DFT results

## tetragonal BaPtSi3 (I4mm)
r2SCAN meta-GGA results
modulus of rigidity: 59 GPa
modulus of elasticity: 146 GPa

## tetragonal MnNi15Zn4 (P4/mmm)
r2SCAN meta-GGA results
DOS at the Fermi level: 0.65 per eV per atom

## cubic Ga4As3P (P-43m)
r2SCAN meta-GGA results
mass per unit volume: 5.03 g/cc
E_compound − E_competing phases: 5 meV per atom
cohesive energy of the solid: 3.39 eV atom⁻¹

## 2H-WSe2, Sn on the Se site (Sn_Se)
DD-RSH-CAM results
zero-phonon line for electron capture in charge state 0: 0.82 eV
relaxation energy E_rel (electron capture, initial charge 0): 0.14 eV
mean phonon energy ħω for electron capture at q = 0: 15 meV
lower bound on the Huang–Rhys factor S for electron capture in charge state 0: 9.8
classical energy barrier to non-radiative electron capture by the defect in charge state 0: 0.80 eV
vertical emission energy for radiative electron capture by the 0 state: 0.68 eV

## monoclinic Ce3ONSe2 (C2/m)
r2SCAN meta-GGA results
cohesive energy of the solid: 6.03 eV atom⁻¹
mass per unit volume: 6.34 g/cc

## orthorhombic CdZnO2 (Pmn2_1), n-type conduction
r2SCAN+SOC results
remark: The undoped crystal's own electrons and holes change the coefficient by 10 μV/K or more up to 10¹⁸ per cm³ at 600 K and up to 10¹⁹ at 900 K, and the second set's often at heavier doping and lower temperature too. Those values hang on the gap, and on giving electrons and holes the same relaxation time. r2SCAN usually makes a gap too narrow. HSE06 gives these bands a gap of 1.47 eV
thermoelectric power at 600 K and a carrier density of 1e+18 cm⁻³: -249 μV/K
thermoelectric power at 600 K and a carrier density of 1e+19 cm⁻³: -138 μV/K
thermoelectric power at 600 K and a carrier density of 1e+20 cm⁻³: -52 μV/K

## tetragonal SrRh2SnAs (P4/nmm)
r2SCAN meta-GGA results
As 4s orbital occupancy per atom: 1.6
band center ε_4s − E_F of occupied As states: -11.98 eV
As 4p orbital occupancy per atom: 3.7
band center ε_4p − E_F of occupied As states: -4.30 eV

## C49-TiSi2 (151) surface
r2SCAN+rVV10 results
work function: 4.4 eV
lab value: TiSi2 (Fddd): work function 3.95 eV

## CaB6O10 (P21/c)
r2SCAN meta-GGA results
Bader partial charge averaged over Ca sites: 1.68 e
Bader partial charge averaged over B sites: 2.44 e
Bader partial charge averaged over O sites: -1.63 e

## monoclinic BeCdZnS3 (Cm)
r2SCAN meta-GGA results
effective mass of electrons: 0.24 m_0

## orthorhombic MgCd3Te4 (Amm2), vacancy on the Te sublattice (V_Te), on the 2b lattice site at 0.5, 0, 0.62
DD-RSH-CAM results
remark: further charges may be stable
charge-state transition level (0/+2) referenced to the VBM: 1.27 eV
charge-state transition level (0/+2) under the CBM: 1.11 eV

## trigonal ZrW2O8 (P-3m1), n-type conduction
HSE06+SOC results
thermoelectric power at 900 K and a carrier density of 1e+18 cm⁻³: -703 μV/K
thermoelectric power at 900 K and a carrier density of 1e+19 cm⁻³: -506 μV/K
thermoelectric power at 900 K and a carrier density of 1e+20 cm⁻³: -312 μV/K
thermoelectric power at 900 K and a carrier density of 1e+21 cm⁻³: -143 μV/K

## tetragonal PbTiO3 (P4mm), Cr in an interstitial position (Cr_i)
r2SCAN with HSE06 band edges results
remark: further charges may be stable
zero-phonon line for electron capture in charge state +3: 2.21 eV
relaxation energy E_rel (electron capture, initial charge +3): 0.53 eV
mean phonon energy ħω for electron capture at q = +3: 70 meV
lower bound on the Huang–Rhys factor S for electron capture in charge state +3: 7.6
classical energy barrier to non-radiative electron capture by the defect in charge state +3: 1.33 eV
vertical emission energy for radiative electron capture by the +3 state: 1.68 eV

## triclinic C4H14N2O7S2Zn (P-1)
r2SCAN+rVV10 results
computed energy band gap: 5.1 eV

## CuInSn (C2/m), on the lattice of AuInSn
HSE06 hybrid DFT results
near-Fermi-level density of states (DOS, window half-width ≈ 0.2 eV): 0.425 states/eV per atom

## TiRhAs (F-43m), +2% uniaxial strain along [111]
DFT (PBEsol) results
mean atomic volume: 17 Å³/atom
lab value: unstrained TiRhAs (Pnma): volume 14.88 Å³/atom (diffraction)

## Hf2Zn2In (P4/mbm)
r2SCAN meta-GGA results
unscreened free-carrier plasma energy ħω_p: 2.95 eV
minimum unscreened plasma energy over polarizations: 2.51 eV
ħω of the lowest plasmon: 15.08 eV
fraction of incident sunlight absorbed by an opaque specimen: 44 %
daylight transmittance of a 10 nm film: 23 %
width of the hyperbolic frequency range: 0.00 eV

## monoclinic MgRh2Zn2 (C2/m)
r2SCAN meta-GGA results
unscreened free-carrier plasma energy ħω_p: 4.70 eV
minimum unscreened plasma energy over polarizations: 4.58 eV
ħω of the lowest plasmon: 15.36 eV
plasmonic FOM (−Re ε/Im ε) at 633 nm: 0.27
fraction of incident sunlight absorbed by an opaque specimen: 38 %
daylight transmittance of a 10 nm film: 26 %

## half-Heusler HfPtGe (F-43m), +1.2% uniaxial strain along [001]
HSE06 hybrid DFT results
mean atomic volume: 19 Å³/atom

## orthorhombic Pb6MoO6(BO3)2 (Cmcm)
r2SCAN+rVV10 results
Mo-site V_zz: 3.59 ×10²¹ V/m²
asymmetry parameter of the electric field gradient at Mo: 0.30
modulus of the molybdenum nuclear quadrupole coupling e²Qq/h: 1.91 MHz
max. NQR freq. (Mo): 0.562 MHz
B-site V_zz: 2.66 ×10²¹ V/m²
asymmetry parameter of the electric field gradient at B: 0.10

## tetragonal K2TlPO4 (I-42m)
HSE06+BSE results
electron–hole binding energy of the lowest direct excitonic state: 1.217 eV
lowest bright exciton energy: 3.572 eV
real part of the complex refractive index at 589 nm with excitonic effects: 1.951

## orthorhombic DySBr (Pmmn), p-type transport
HSE06 hybrid DFT results
thermoelectric power at 300 K and a carrier density of 1e+18 cm⁻³: 508 μV/K
thermoelectric power at 300 K and a carrier density of 1e+19 cm⁻³: 311 μV/K
thermoelectric power at 300 K and a carrier density of 1e+20 cm⁻³: 126 μV/K
thermoelectric power at 300 K and a carrier density of 1e+21 cm⁻³: 42 μV/K

## SiGe(110)/Gd3NbO7(100) interface
r2SCAN+rVV10 results
work of separation: 1.52 J m-2
shortest interatomic distance across the interface: 1.64 Å
interfacial dipole energy: 3.32 eV

## cubic antiperovskite Sr3SnO, interstitial Sn (Sn_i)
r2SCAN+rVV10 with HSE06 band edges results
remark: further charges may be stable
charge-state transition level (−2/−1) referenced to the VBM: 0.15 eV
charge-state transition level (−2/−1) under the CBM: 0.01 eV